DFT-r2SCAN predicts that Ga₅CuS₈ in C2 (remark: signs depend on the cell's orientation) has an electronic contribution to the Pockels coefficient r12 of -1.69 pm/V, an electronic contribution to the Pockels coefficient r32 of 1.67 pm/V, an electronic contribution to the Pockels coefficient r43 of 1.65 pm/V, an electronic contribution to the Pockels coefficient r61 of -1.70 pm/V, an electronic contribution to the Pockels coefficient r63 of -0.54 pm/V and an electronic contribution to the Pockels coefficient r22 of -0.55 pm/V. DFT-r2SCAN predicts that In2Ga in C2/m (on the lattice of In2Sn) (remark: without LO-TO splitting) has a highest Γ-point phonon frequency of 92 cm-1. DFT-r2SCAN predicts that ZrRaN₂ in P4/nmm has an average Bader volume of Ra of 29.1 Å3, an average Bader volume of Zr of 11.9 Å3 and an average Bader volume of N of 17.7 Å3. AM05 gives CdSiO3 in R-3 a calculated energy gap of 2.47 eV. Experimentally, CdSiO3 (P21/c) has a band gap of 5.1 eV (powder, 10 K, synchrotron UV-VUV luminescence excitation edge). r2SCAN + spin-orbit coupling gives holes in PdK₃H₅ in P4/mbm a thermopower S with 1e+18 carriers/cm³ at 300 K of 564 μV K⁻¹, a thermopower S with 1e+19 carriers/cm³ at 300 K of 367 μV K⁻¹, a thermopower S with 1e+20 carriers/cm³ at 300 K of 183 μV K⁻¹ and a thermopower S with 1e+21 carriers/cm³ at 300 K of 60 μV K⁻¹. r2SCAN+rVV10 gives Mn₃Fr₂S₄ in Ibam a largest sphere-integrated spin magnetic moment of 4.12 μB. DFT-r2SCAN predicts that IrCs₄O₆ in R3̄c has a J_s of 0.048 T and a spin polarization P at the Fermi energy of 100 %. DFT-PBEsol gives NbLaSe₄ in P2/c (remark: doubtful) a static dielectric constant κ of 30.0. r2SCAN+rVV10 predicts that the (0001) face of HgAsP in R3m has a surface formation energy of 0.22 J/m2. HSEsol+SOC gives AlGaCuPt in F4̄3m a calculated energy gap of 0.00 eV. PET-MAD-S 1.6 (machine-learned potential) gives PbMg2ZnSeTe3 in Amm2 a lowest Γ-point phonon frequency excluding acoustic modes (imaginary reported as negative) of 44.39 cm-1. DFT-PBEsol gives Ti-site vanadium in A15 PdTi₃ (1 in every 24 substituted) a substitution energy E_sub of 0.20 eV. r2SCAN+U predicts that MoRb₃F₇ in Cm has a distance between the nearest molybdenum and fluorine atoms of 2.02 Å and a distance between the nearest rubidium and fluorine atoms of 2.69 Å. DFT-r2SCAN predicts that neutral H at an interstitial site (Hᵢ) in ordered PbS₀.₇₅Te₀.₂₅ in Cm (32-atom supercell, elemental reference states) (remark: doubtful: it includes the strain energy of another functional's geometry) has a formation energy of 1.10 eV. r2SCAN0 predicts that ordered PbSe₀.₆₂₅S₀.₁₂₅Te₀.₂₅ in F222 has a calculated energy gap of 1.47 eV. DFT-r2SCAN gives In₄ZnRh₅ in P4/mmm a real part of the relative permittivity at 633 nm of -0.10 and an imaginary relative permittivity (2nk) at 633 nm of 19. HSE03 gives the (100) surface of AgBiSF2 in Cmcm (7.6 Å film) a surface EA of 3.07 eV. DFT-r2SCAN predicts that ZnPd in C2/m has a R at λ = 450 nm of 50 %, a R at λ = 550 nm of 58 %, a R at λ = 633 nm of 63 % and a R at λ = 650 nm of 64 %. DFT-r2SCAN predicts that dinickel silicide (Ni₂Si) in Pmmn has a G of 82.0 GPa, an elastic modulus (E) of 218 GPa, a Poisson's ratio ν of 0.33, a ρ_calc of 7.47 g/cm3, a K of 203 GPa and an A_U of 0.68. As measured, Ni2Si (Pbnm, Pnma) has a bulk modulus of 147 GPa (third-order Birch-Murnaghan fit to 75 GPa, X-ray diffraction). As measured, Ni2Si (Pnma) has a Young's modulus of 160.88 GPa. As measured, Ni2Si (orthorhombic, Pnma) has a density of 7.23 g/cm³. DFT-r2SCAN gives BeLi₂GeO₄ in I4̄ a m* of holes parallel to the (001) plane of 2.7 m₀ and a hole effective mass along c of 2.2 m₀. DFT-r2SCAN predicts that the (0001) face of Cu₃Ni₂ in P3̄m1 has a work function of 4.96 eV. DFT-r2SCAN predicts that AgCu₃Y₄ in Pmmm has an interband part of Im ε(ω) at a photon energy of 3 eV of 6.1 and an interband part of Im ε(ω) at a photon energy of 5 eV of 7.6. DFT-r2SCAN gives Al₄ZnLa₅ in P4/mmm a Fermi-level density of states of 0.62 per eV per atom. r2SCAN+rVV10 gives In₃IBrCl in P2₁/m a formation energy per atom of -0.74 eV/atom. r2SCAN shifted to the HSE06 gap predicts that Ag₃O₈C₂ in P2₁/c has a n (λ = 589 nm, E at 30° to a) of 1.59, a RI at 589 nm (28° from the c axis) of 2.55 and a b-axis refractive index at 589 nm of 2.83. DFT-r2SCAN predicts that TiZr₃Se in Pm3̄m has a ρ_calc of 5.468 g/cm3, a mean nearest-neighbour (NN) spacing of 2.683 Å, a cell parameter a of 4.955 Å and an average of the 6 shortest interatomic distances from the Se site of 2.477 Å. r2SCAN + spin-orbit coupling gives electrons in NbKS₂ in P6₃/mmc (remark: The undoped crystal's own electrons and holes change the coefficient by 10 μV/K or more up to 10¹⁸ per cm³ at 900 K, and the second set's often at heavier doping and lower temperature too. Those values hang on the gap, and on giving electrons and holes the same relaxation time. r2SCAN usually makes a gap too narrow. HSE06 gives these bands a gap of 1.29 eV) a thermopower S with 1e+18 carriers/cm³ at 300 K of -681 μV K⁻¹, a thermopower S with 1e+19 carriers/cm³ at 300 K of -483 μV K⁻¹ and a thermopower S with 1e+20 carriers/cm³ at 300 K of -288 μV K⁻¹. r2SCAN+rVV10 predicts that C₆H₈Cu₂I₂N₂ in P1̄ has an average Bader volume of N of 12.7 Å3, an average Bader volume of H of 5.9 Å3, an average Bader volume of Cu of 14.5 Å3, an average Bader volume of C of 9.8 Å3 and an average Bader volume of I of 42.9 Å3. MACE-MPA-0+D3(BJ) (machine-learned potential) predicts that Zn2Ge2P2SbAs in P1 (+0.8% biaxial strain in the (001) plane) has a lowest Γ-point phonon frequency excluding acoustic modes (imaginary reported as negative) of 67.58 cm-1. HSE06+D3 predicts that La₂H₂ClI₃ in P3m1 (fixed Y₂H₂ClI₃ cell) (remark: without LO-TO splitting) has a highest Γ-point phonon frequency of 1218 cm-1. DFT-r2SCAN predicts that SnHfO₄ in I4₁md (temperature: 300 K) has an a-axis phonon thermal conductivity κ_ph of 18 W/(m K), a κ_ph ∥ b of 18 W/(m K) and a phonon thermal conductivity parallel to c of 25 W/(m K). r2SCAN+rVV10 predicts that LiTl2LaCl6 in P21/c has an electric field gradient V_zz at Li of -0.012 ×10²¹ V/m², an EFG asymmetry parameter η at the Li site of 0.34, an absolute value of the nuclear quadrupole coupling constant of lithium of 0.011 MHz, a maximum lithium nuclear quadrupole resonance (NQR) frequency of 0.006 MHz, an electric field gradient V_zz at Tl of -3.69 ×10²¹ V/m² and an EFG asymmetry parameter η at the Tl site of 0.53.